Formation energy: calculated and measured

Na4Zr2Si3O12 (R-3c): calculated: r²SCAN -2.984 eV/atom | lab: -1519.3 kcal/mol, or -3.1373 eV/atom (formation enthalpy, 298 K)
alpha-SnF2: calculated: r²SCAN -2.402 eV/atom; r²SCAN+rVV10 -2.451 eV/atom | lab: -648.5 kJ/mol, or -2.24 eV/atom (formation enthalpy, 298.15 K); -672.1 kJ/mol, or -2.322 eV per atom (formation enthalpy, at 298 K, by solution calorimetry)
NiAs-type CrSb (P63/mmc): calculated: r²SCAN -0.147 eV/atom; LDA 0.193 eV/atom; PBE 0.104 eV/atom | lab: -5.999 kJ/mol, or -0.03109 eV/atom (formation enthalpy, powder, 298 K, high-temperature direct synthesis calorimetry); -6 kJ/mol, or -0.031 eV per atom (formation enthalpy, at 298 K, by direct synthesis calorimetry)
UNi5 (F-43m): calculated: r²SCAN -0.212 eV/atom; PBEsol -0.259 eV/atom; rVV10 -0.309 eV/atom | lab: -237.2 kJ/mol, or -0.4098 eV/atom (formation enthalpy, 295 K, solution calorimetry in liquid aluminium)
scheelite-type NH4IO4: calculated: HSE06+D3 -0.387 eV/atom; r²SCAN+D4 -0.421 eV/atom | lab: -339 kJ/mol, or -0.351 eV/atom (formation enthalpy)
cubic TmH2: calculated: r²SCAN -0.807 eV/atom; PBEsol -0.778 eV/atom | lab: -224 kJ/mol, or -0.774 eV/atom (formation enthalpy); -53.8 kcal/mol, or -0.778 eV/atom (formation enthalpy, from dissociation pressures)
cuprostibite (Cu2Sb): calculated: PBEsol -0.002 eV/atom; r²SCAN 0.031 eV/atom; PBE 0.022 eV/atom | lab: -2.74 kcal/mol, or -0.0396 eV/atom (formation enthalpy, 298 K); -12 kJ/mol, or -0.04 eV/atom (formation enthalpy, thermochemical compilation); -11.7 kJ/mol, or -0.0404 eV/atom (formation enthalpy, 298 K)
corundum-type Ti2O3 (R-3c): calculated: r²SCAN -3.164 eV/atom; PBE -2.895 eV/atom; HSE06 -3.062 eV/atom | lab: -1500 kJ/mol, or -3.1 eV/atom (formation enthalpy, 298 K)
Yb3Si5 (P-62m): calculated: r²SCAN -0.593 eV/atom; r²SCAN+rVV10 -0.628 eV/atom | lab: -330 kJ/mol, or -0.428 eV/atom (formation enthalpy, 298 K, Knudsen effusion mass spectrometry and weight loss)
corundum-type V2O3 (R-3c): calculated: PBEsol -2.374 eV/atom; LDA -2.63 eV/atom; HSE06 -2.77 eV/atom | lab: -1218.8 kJ/mol, or -2.5264 eV/atom (formation enthalpy, hexagonal, 298 K); -1219 kJ/mol, or -2.527 eV/atom (formation enthalpy, 298 K); -1218.8 kJ/mol, or -2.5264 eV/atom (formation enthalpy, corundum, 298.15 K, combustion calorimetry); -290 kcal/mol, or -2.52 eV/atom (formation enthalpy, 298 K)
bismuthinite (Bi2S3) (Pnma): calculated: PBEsol -0.398 eV/atom; r²SCAN -0.427 eV/atom; PBE -0.362 eV/atom | lab: -34.2 kcal/mol, or -0.297 eV/atom (formation enthalpy, 298 K); -143.2 kJ/mol, or -0.2968 eV/atom (formation enthalpy); -143.1 kJ/mol, or -0.2966 eV/atom (formation enthalpy, orthorhombic, 298 K); -143 kJ/mol, or -0.296 eV/atom (formation enthalpy, 298 K)
CaTaN2 (R-3m): calculated: HSE06 -1.262 eV/atom; PBEsol -1.394 eV/atom; r²SCAN -1.433 eV/atom | lab: -643.7 kJ/mol, or -1.668 eV/atom (formation enthalpy, powder, high-temperature oxide melt drop solution calorimetry)
ZrN (Fm-3m): calculated: a learned potential, on a structure that the potential relaxed and DFT didn't, by a learned potential, on a structure that it relaxed and DFT didn't -1.91 eV/atom | lab: -365.5 kJ/mol, or -1.894 eV/atom (formation enthalpy, B1)
Na3Bi (P63/mmc): calculated: r²SCAN+rVV10 -0.389 eV/atom | lab: -191 kJ/mol, or -0.494 eV/atom (formation enthalpy); -190.5 kJ/mol, or -0.4936 eV/atom (formation enthalpy)
SnSe2 (P-3m1): calculated: HSE06 -0.393 eV/atom; PBE -0.342 eV/atom | lab: -124.7 kJ/mol, or -0.4308 eV/atom (formation enthalpy, 298 K); -121.34 kJ/mol, or -0.41919 eV/atom (formation enthalpy)
SrSi (Cmcm): calculated: PBE -0.468 eV/atom; PBEsol -0.518 eV/atom; r²SCAN -0.551 eV/atom | lab: -103.4 kJ/mol, or -0.5358 eV/atom (formation enthalpy, powder, 298 K, Knudsen effusion mass spectrometry and weight loss)